{"formula": "BeGeTeO₆", "sg": "P4₂nm", "xc": "r²SCAN", "calculated bandgap energy [eV]": 2.37}
{"formula": "CsLiPaTe₄", "sg": "P2₁/m", "xc": "HSE", "calculated bandgap energy [eV]": 0.00}
{"formula": "Cs₂PbClBr₅", "sg": "I4mm", "xc": "DD-r2SCANH", "calculated bandgap energy [eV]": 2.78}
{"formula": "CaTiSb₂", "sg": "R3̄m", "xc": "r2SCAN+rVV10", "calculated bandgap energy [eV]": 0.00}
{"formula": "KSbTe2S6", "sg": "R3", "xc": "HSE", "calculated bandgap energy [eV]": 1.62}
{"formula": "GdAtBr₂", "sg": "C2/m", "xc": "HSE", "calculated bandgap energy [eV]": 3.76}
{"formula": "Cu2ZrSi", "sg": "Cmcm", "xc": "r²SCAN", "calculated bandgap energy [eV]": 0.00}
{"formula": "TcO₂F₃", "sg": "P1̄", "xc": "r2SCAN+rVV10", "calculated bandgap energy [eV]": 3.13}
{"formula": "CaIn2As2", "sg": "P63/mmc", "xc": "HSE", "calculated bandgap energy [eV]": 0.55}
{"formula": "Sr2Ca2MnFe3O12", "sg": "Pm", "xc": "HSE", "calculated bandgap energy [eV]": 0.00}
{"formula": "TlTiSnCl₆", "sg": "C2/c", "xc": "r2SCAN+U+rVV10", "calculated bandgap energy [eV]": 1.62}
{"formula": "K₃Th₂PuSe₆", "sg": "C2/m", "xc": "HSE", "calculated bandgap energy [eV]": 0.00}
{"formula": "β-NaFeO2-type MgSiN₂", "xc": "HSE", "calculated bandgap energy [eV]": 5.53, "expt.": "band gap = 5.6 eV (X-ray emission and absorption)"}
{"formula": "alpha-GeSe", "xc": "r2SCAN+D4", "calculated bandgap energy [eV]": 1.08, "expt.": "band gap = 1.2 eV (optical)"}
{"formula": "Mg₂La₃Cd", "sg": "Amm2", "xc": "BLYP", "calculated bandgap energy [eV]": 0.00}
{"formula": "Ru₂O₃", "sg": "R3̄c", "xc": "HSE", "calculated bandgap energy [eV]": 0.62}
{"formula": "Tl₅Br₂Cl₃", "sg": "C2/m", "xc": "HSE", "calculated bandgap energy [eV]": 2.83}
{"formula": "SrCa2Bi2", "sg": "P-3m1", "xc": "HSE", "calculated bandgap energy [eV]": 1.44}
{"formula": "MnBPb", "sg": "P2₁/m", "case": "AFM ↑↑↓↓", "xc": "HSE", "calculated bandgap energy [eV]": 0.00}
{"formula": "ZnInGaSe2STe", "sg": "P1", "xc": "DD-RSH-CAM+SOC", "calculated bandgap energy [eV]": 2.26}
{"formula": "Sc2PdZn5", "sg": "Cmcm", "xc": "r²SCAN", "calculated bandgap energy [eV]": 0.00}
{"formula": "ScInN₂", "sg": "C2/m", "xc": "DD-RSH-CAM", "calculated bandgap energy [eV]": 2.79}
{"formula": "NaCuO₂", "sg": "C2/m", "xc": "GW (G0W0@HSE06)", "calculated bandgap energy [eV]": 3.23}
{"formula": "HfAg", "sg": "P2₁/m", "case": "in the HfPd lattice", "xc": "HSE", "calculated bandgap energy [eV]": 0.00}